crystal, symmetry, case, method, atomic volume [Å3/atom], measured
infinite-layer CaCuO2, -, -, r2SCAN meta-GGA, 12, -
NbMo3, Immm, -, MACE-MPA-0 (machine-learned potential), 16, -
Ba2CuZnO4, P4/mmm, -, r²SCAN+U, 18, -
C9H5N, P-1, +1.5% biaxial strain in the (001) plane, PET-OMAD-S+D3(BJ) (machine-learned potential), 11, "unstrained C9H5N (P-1): volume 11.57 Å³/atom (173 K, diffraction)"